First-principles data

Crystal & Symmetry & System & Theory & Remark & Result & observed \\
\hline
cesium beryllium oxide Cs2BeO2 & C2/m, #12 & - & r²SCAN & - & number of 5p electrons per cesium atom in filled states 5.9; occupied Cs 5p band centre relative to the VBM -8.01 eV; number of 2p electrons per oxygen atom in filled states 5.2; occupied O 2p band centre relative to the VBM -1.36 eV & - \\
Ca4Al6O13 & I-43m & - & r²SCAN+rVV10 & - & heat of formation -3.31 eV/atom & - \\
orthorhombic LaYO3 & - & O(1s) photoemission peak, reference: IrO2, in space group 136 & r²SCAN & - & core-electron binding energy (CEBE) measured from the VB top 527.28 eV; core-level shift -2.72 eV; initial-state contribution to the core-level shift -4.15 eV; final-state contribution to the CLS 1.44 eV & - \\
rock salt ScBi & - & - & HSE06+SOC & - & intrinsic carrier concentration ni at T = 300 K 8e+20 per cm³; intrinsic carrier concentration ni at T = 600 K 8.2e+20 per cm³; intrinsic carrier concentration ni at T = 900 K 8.5e+20 per cm³ & - \\
Sc3Zn3Al intermetallic & Imm2, #44 & - & r²SCAN & - & N(EF) 0.61 per eV per atom & - \\
D022 TaNi3 & I4/mmm, #139 & calculated at 300 K & r²SCAN & - & phonon frequency at which cumulative κ_lat reaches 50% of the total 101 cm-1; phonon frequency at which cumulative κ_lat reaches 90% of the total 195 cm-1 & - \\
Nb3RuB7 & Cmcm & - & r²SCAN & - & mean atomic volume 9.5 Å³/atom & - \\
Sr6N3HI2 & P-3m1, #164 & - & r²SCAN+rVV10 & - & E_hull 9 meV atom⁻¹; cohesive energy (E_coh) 3.77 eV/atom; ρ_calc 4.71 g cm⁻³; E_form (SOC) -1.156 eV/atom & - \\
vanadium selenide V3Se2 & I4/mmm, #139 & - & r²SCAN+rVV10 & - & mean atomic volume 17.0 Å³/atom & - \\
C9H11Cl3N6Pt & P2_1/m, #11 & - & r²SCAN+rVV10 & - & energy separation between the two highest valence bands 0.00 eV & - \\
Cs3Na2I3Cl2 & I4/mmm, #139 & - & r²SCAN+rVV10 shifted to the HSE06 gap & - & absorption threshold for vertical transitions at α = 1 μm⁻¹ 5.03 eV; computed absorption onset relative to the band gap 0.29 eV; absorption threshold for vertical transitions at α = 10 μm⁻¹ 5.65 eV; direct absorption coefficient at 589 nm 0.00 per μm; ideal PCE at 0.5 μm absorber thickness (direct transitions only) 0.0 % & - \\
thallium lead iodide TlPbI3 & Pnma, #62 & - & r²SCAN0 & - & computed band gap 3.91 eV & TlPbI3 (Cmcm): band gap 2.23 eV (powder, 295 K, diffuse reflectance) \\
β-Si3N4 & P6_3/m, #176 & B–Mg complex (BSi–MgSi) & r²SCAN & - & (0/2-) defect level above the top of the valence band 0.47 eV; (2-/3-) defect level above the top of the valence band 2.07 eV & - \\
CuGa3 intermetallic & Immm, #71 & - & r²SCAN & - & Im ε_inter at ħω = 3 eV 9.2; Im ε_inter at ħω = 5 eV 4.2 & - \\
Cu3Ni & P63/mmc & - & PBEsol & - & mean atomic volume 11.0 Å³/atom & - \\
tungsten molybdenum sulfide WMoS4 & P-6m2, #187 & S vacancy (VS), 2g site at (0, 0, 0.38) & r²SCAN+rVV10 with HSE06 band edges & - & (0/-) defect level above the top of the valence band 0.95 eV; (0/-) defect level below the bottom of the conduction band 0.42 eV & - \\
cesium silver cadmium selenide CsAgCdSe2 & I-4m2, #119 & - & mBJ & - & conduction-band effective mass 0.28 mₑ & - \\
Gd2GeAt2 & R-3m, #166 & - & r²SCAN+rVV10 & - & conduction-band effective mass 0.47 mₑ & - \\
indium ruthenium iodide In2RuI8 & C2/m, #12 & - & r²SCAN+rVV10 shifted to the HSE06 gap & - & refractive index n along [010] at λ = 589 nm 2.31; index of refraction at 589 nm along a principal axis tilted 15° from a 2.52; refractive index (589 nm, 15° from c) 2.82 & - \\
cobalt palladium arsenide CoPdAs & F-43m, #216 & in the RuPdAs lattice & r²SCAN+rVV10 & - & magnetization M 0.42 μB/atom & - \\
Bi2MnSnO6 & R3 & - & r²SCAN+U & - & rate of change of the band gap with pressure -38.0 meV/GPa; computed bandgap volume deformation potential αV 3.16 eV; computed direct band gap deformation potential ∂Eg,dir/∂ln V 3.19 eV; logarithmic volume derivative of the magnetic moment 0.04; bulk modulus −V(∂P/∂V) 83.3 GPa & - \\
NaBa3BiO6 & R-3c & electrons & HSE06+SOC & - & thermoelectric power (TEP) at 900 K with doping of 1e+18 per cubic centimetre -564 μV/K; thermoelectric power (TEP) at 900 K with doping of 1e+19 per cubic centimetre -368 μV/K; thermoelectric power (TEP) at 900 K with doping of 1e+20 per cubic centimetre -182 μV/K; thermoelectric power (TEP) at 900 K with doping of 1e+21 per cubic centimetre -49 μV/K & - \\
lanthanum manganese iron phosphide LaMnFeP2 & I-4m2, #119 & - & r²SCAN & - & N(EF) 0.38 per eV per atom & - \\
Ba2AgAu intermetallic & Amm2, #38 & - & r²SCAN & - & avg. Bader charge (Ba) 1.15 e; avg. Bader charge (Ag) -0.99 e; avg. Bader charge (Au) -1.32 e & - \\
La2NiAs2 & P63/mmc & - & r²SCAN & - & reflectivity (450 nm) 33 %; reflectivity (550 nm) 41 %; reflectivity (633 nm) 47 %; reflectivity (650 nm) 47 % & - \\
Cd6ZrO8 & Fm-3m & - & r²SCAN+D3(BJ) & - & frequency of the lowest Γ-point optical mode (negative values denote imaginary frequencies) 56.85 cm-1; double refraction (ne − no) 0.000 & - \\
cubic BaZrO3(110)/cubic Gd3Ga5O12(110) interface & - & - & r²SCAN+rVV10 with HSE06 band edges & 4f levels left out & valence band offset Ev(film) − Ev(substrate) 0.35 eV; conduction band offset Ec(film) − Ec(substrate) -0.17 eV & - \\
C6H6N4 & P2_1/c, #14 & - & r²SCAN+rVV10 & - & mean atomic volume 9.4 Å³/atom & volume 10.06 Å³/atom (200 K, diffraction) \\
InN & P-6m2 & - & LDA & - & mean atomic volume 12.9 Å³/atom & InN (P63mc): volume 15.39 Å³/atom (diffraction) \\
rhombohedral Ni3Se2(10-11)/cubic InAs(110) interface & - & - & r²SCAN+rVV10 & this method failed a lab check: work of separation & interface separation energy 0.84 J m⁻² & - \\
Y6Ru5Zn & Cmmm & - & r²SCAN & - & plasma frequency ωp 4.14 eV; rms electron group velocity at EF 5.15 ×10⁵ m/s; electrical resistivity times electron MFP 16.2 ×10⁻¹⁶ Ω m²; ħω_p,min 3.97 eV; maximum Drude plasma frequency 4.36 eV; product of resistivity and electron mean free path along the most favourable axis 14.8 ×10⁻¹⁶ Ω m² & - \\
lanthanum magnesium rhodium antimonide La2MgRh3Sb4 & P-4m2, #115 & - & r²SCAN & - & Mg NQCC (absolute value) 1.46 MHz; highest NQR transition frequency for Mg 0.438 MHz & - \\